DFT results

DFT-HSE06 run on CuIn5S8 [P-42m] finished: computed min. direct gap = 1.54 eV, computed Eg (with SOC) = 1.51 eV [lab value: CuIn5S8 (alloy, Fd-3m): smallest direct gap 1.62 eV (300 K, photoresponse edge of a surface barrier), band gap 1.28 eV (300 K, photoresponse edge of a surface barrier)]
GW (G₀W₀@r²SCAN) run on Ca2NbMoO6 [C2/m] finished: computed min. direct gap = 1.79 eV, computed Eg (with SOC) = 1.55 eV, spectral weight of the quasiparticle peak at the VBM = 0.70, Z factor at the conduction band edge = 0.74
DFT-HSE06 run on NaLiZn2F8 [C2/m] finished: computed min. direct gap = 2.30 eV
DFT-HSE06 run on Gd2GeWO8 [I-4] finished: computed min. direct gap = 4.81 eV, computed Eg (with SOC) = 4.57 eV
DFT-HSE06 run on As2Te2S [R-3m] finished: computed min. direct gap = 1.07 eV, computed Eg (with SOC) = 0.82 eV
DFT-HSE06 run on InSI [P2_1/c] finished: computed min. direct gap = 2.90 eV, computed Eg (with SOC) = 2.64 eV, computed smallest same-k valence-to-conduction gap with SOC = 2.64 eV
DFT-HSE06 run on NdPaSe4 [C2/m] (remark: 4f levels left out) finished: computed min. direct gap = 1.93 eV, computed Eg (with SOC) = 1.58 eV, computed smallest same-k valence-to-conduction gap with SOC = 1.74 eV
DFT-HSE06 run on Na5LiMn2(CO3)2(PO4)2 [Pm] finished: computed min. direct gap = 5.09 eV
r²SCAN+rVV10 run on C20H26CuN4O8 [P-1] finished: computed min. direct gap = 1.65 eV
DFT-HSE06 run on Be2AlPN4 [I-42m] finished: computed min. direct gap = 4.97 eV, crystal density = 3.30 g/cc, formation energy ΔEcp relative to the most competing phases = -5 meV per atom
DFT-HSE06 run on Au4SiP8 [I4_1/a] finished: computed min. direct gap = 1.58 eV, computed Eg (with SOC) = 1.22 eV, computed smallest same-k valence-to-conduction gap with SOC = 1.56 eV
DFT-HSE06 run on K2CdSb(SH)S3 [P-1] finished: computed min. direct gap = 3.63 eV, computed Eg (with SOC) = 3.58 eV, computed smallest same-k valence-to-conduction gap with SOC = 3.60 eV